Computed values

With r2SCAN meta-GGA, we obtain for YVO4 (I41/amd) a G_Hill of 53.34 GPa, a Hill-averaged Young's modulus of 142.1 GPa, a C11 of 254.7 GPa, a C12 of 50.66 GPa, a C13 of 88.79 GPa and a C33 of 318.9 GPa. As measured, YVO4 (I41/amd) has a Young's modulus of 133 GPa, a C11 of 244.5 GPa (zircon, 300 K, ultrasonic), a C12 of 48.9 GPa, a C13 of 81.2 GPa and a C33 of 313.7 GPa (zircon, 300 K, ultrasonic).
With EAM (force field), we obtain for orthorhombic Pt5Cu (No. 65) a G_Hill of 74.54 GPa, a Hill-averaged Young's modulus of 205.1 GPa, an isotropic Poisson ratio (VRH) of 0.376, a longitudinal sound speed in the polycrystalline material of 4.312 km/s, a transverse wave speed cT in a polycrystalline solid of 1.925 km/s and a θD from elastic constants of 266.4 K.
Calculations on orthorhombic Cs2Li2ZrSe4 (No. 21) with PET-OMAD-S (machine-learned potential) yield a G_Hill of 10.35 GPa, a Hill-averaged Young's modulus of 25.62 GPa, an isotropic Poisson ratio (VRH) of 0.237, a longitudinal sound speed in the polycrystalline material of 2.703 km/s, a transverse wave speed cT in a polycrystalline solid of 1.587 km/s and a θD from elastic constants of 167.0 K.
With EAM (force field), we obtain for rhombohedral Ti2CuAl4 (No. 160) a G_Hill of 25.58 GPa, a Hill-averaged Young's modulus of 68.43 GPa, a C11 of 124.8 GPa, a C12 of 63.02 GPa, a C13 of 42.82 GPa and a C33 of 96.08 GPa.
With MACE-MPA-0 (machine-learned potential), we obtain for hexagonal Ti6InSn (No. 187) a G_Hill of 16.92 GPa, a Hill-averaged Young's modulus of 48.40 GPa, a C11 of 142.1 GPa, a C12 of 135.2 GPa, a C13 of 70.44 GPa and a C33 of 203.9 GPa.
Calculations on tetragonal Li2Cu2TiS4 (No. 121) with MACE-MPA-0 (machine-learned potential) yield a G_Hill of 20.90 GPa, a Hill-averaged Young's modulus of 53.16 GPa, a C11 of 80.51 GPa, a C12 of 24.23 GPa, a C13 of 22.61 GPa and a C33 of 55.13 GPa.
Calculations on monoclinic TiZr5 (No. 12) with PET-OMat-S (machine-learned potential) yield a G_Hill of 18.46 GPa, a Hill-averaged Young's modulus of 51.59 GPa, an isotropic Poisson ratio (VRH) of 0.397, a longitudinal sound speed in the polycrystalline material of 4.131 km/s, a transverse wave speed cT in a polycrystalline solid of 1.707 km/s and a θD from elastic constants of 205.2 K.
Calculations on Ta3VW4 (P4/mmm) with PET-OMAD-S (machine-learned potential) yield a G_Hill of 61.86 GPa, a Hill-averaged Young's modulus of 170.6 GPa, a C11 of 329.4 GPa, a C12 of 188.4 GPa, a C13 of 186.8 GPa and a C33 of 327.8 GPa.
With PET-OMAD-S (machine-learned potential), we obtain for tetragonal Zr2Ta2Au (No. 139) a G_Hill of 45.61 GPa, a Hill-averaged Young's modulus of 123.4 GPa, a C11 of 186.4 GPa, a C12 of 120.6 GPa, a C13 of 121.3 GPa and a C33 of 165.6 GPa.
Calculations on trigonal Ga5AlP3As3 (No. 156) with PET-OMAD-S (machine-learned potential) yield a G_Hill of 40.40 GPa, a Hill-averaged Young's modulus of 102.1 GPa, a C11 of 134.4 GPa, a C12 of 46.13 GPa, a C13 of 35.71 GPa and a C33 of 142.6 GPa.
With r2SCAN meta-GGA, we obtain for LaNiO2 (P4/mmm) (remark: doubtful) a G_Hill of 73.86 GPa, a Hill-averaged Young's modulus of 191.8 GPa, a C11 of 321.0 GPa, a C12 of 121.6 GPa, a C13 of 77.41 GPa and a C33 of 253.4 GPa.
Calculations on Zr3Se2S (R32) with HSE06 hybrid DFT yield a G_Hill of 87.45 GPa, a Hill-averaged Young's modulus of 216.4 GPa, a highest zone-center phonon frequency of the computed cell of 308.4 1/cm, a formation energy referenced to the P-6m2 phases of ZrS and ZrSe of 19.98 meV/atom, an isotropic Poisson ratio (VRH) of 0.237 and a longitudinal sound speed in the polycrystalline material of 6.135 km/s.
With AM05, we obtain for alpha-yttrium fluorosulfide a G_Hill of 62.64 GPa, a Hill-averaged Young's modulus of 159.0 GPa, a C11 of 192.8 GPa, a C12 of 72.34 GPa and a C13 of 78.70 GPa.
Calculations on monoclinic Zr4Co4ZnAg (No. 12) with PET-OMat-S (machine-learned potential) yield a G_Hill of 32.66 GPa, a Hill-averaged Young's modulus of 90.70 GPa, a highest zone-center phonon frequency of the computed cell of 257.1 1/cm, a formation energy referenced to the Immm phases of Zr2Co2Ag and Zr2Co2Zn of 2.153 meV/atom, an isotropic Poisson ratio (VRH) of 0.388 and a longitudinal sound speed in the polycrystalline material of 4.755 km/s.
With DFT (PBEsol), we obtain for tetragonal Zr2RuNiBi2 (No. 122) a G_Hill of 59.91 GPa, a Hill-averaged Young's modulus of 155.8 GPa, a C11 of 223.1 GPa, a C12 of 83.59 GPa and a C13 of 83.43 GPa.
With PET-MAD-S 1.6 (machine-learned potential), we obtain for monoclinic GaAlSSe2 (No. 9) a G_Hill of 23.25 GPa, a Hill-averaged Young's modulus of 56.75 GPa, an isotropic Poisson ratio (VRH) of 0.221, a longitudinal sound speed in the polycrystalline material of 4.065 km/s, a transverse wave speed cT in a polycrystalline solid of 2.434 km/s and a θD from elastic constants of 277.0 K.